Calculated properties

Task: estimate the PBE result for InAuPdAg (space group P3m1).
Answer: calculated bandgap 0.00 eV

Q: What does HSE06 give for CaSmAlO4 (space group I4mm) (remark: 4f levels left out)?
A: The calculated bandgap is 4.86 eV.

Task: estimate the PBEsol result for MgZn2O3 (space group I4/mmm).
Answer: calculated bandgap 1.56 eV
In experiments on MgZn2O3 (alloy, P63mc), the band gap is 3.99 eV (film, optical transmission).

Q: What does r2SCAN+rVV10 give for CsKAg2Cl4 (space group I-4)?
A: The calculated bandgap is 2.58 eV.

Q: What does HSE06 give for ZrOF2 (space group P4/mmm)?
A: The calculated bandgap is 4.97 eV.

Q: What does rev-vdW-DF2 give for TlLuS2 (space group R-3m)?
A: The calculated bandgap is 1.04 eV.

Task: estimate the HSE06 result for As2SeS2 (space group P21/c).
Answer: calculated bandgap 2.52 eV
Experiment gives As2SeS2 (amorphous) an optical gap of 1.79 eV (298 K, photon energy where absorption coefficient is about 8 cm-1, optical transmission).

Q: What does HSE06@PBE give for Al2SbP (space group P-4m2)?
A: The calculated bandgap is 1.24 eV.

Task: estimate the r²SCAN result for LiMoSbO6 (space group Pbcn).
Answer: calculated bandgap 2.06 eV

Task: estimate the HSE06 result for SrCaMg2Si2 (space group Pmn21).
Answer: calculated bandgap 0.32 eV

Task: estimate the HSE06 result for Sr2SnGeO6 (space group I4/m).
Answer: calculated bandgap 3.06 eV

Task: estimate the HSE06@PBE result for SrClF (space group F-43m).
Answer: calculated bandgap 7.73 eV

Task: estimate the G0W0 with spin-orbit coupling result for Na4MoO5 (space group I4).
Answer: calculated bandgap 5.40 eV

Task: estimate the revPBE result for zincblende AlAs (space group F-43m) (-1.6% uniaxial strain along [001]).
Answer: calculated bandgap 1.43 eV
Measurements on unstrained AlAs (F-43m) find a band gap of 2.16 eV (298 K).

Task: estimate the HSE06 result for zincblende CuBr.
Answer: calculated bandgap 2.22 eV
When it is measured, the band gap is 2.94 eV (cubic, 293 K).

Task: estimate the rev-vdW-DF2 result for Li2Ba2LaN3 (space group P3m1).
Answer: calculated bandgap 0.00 eV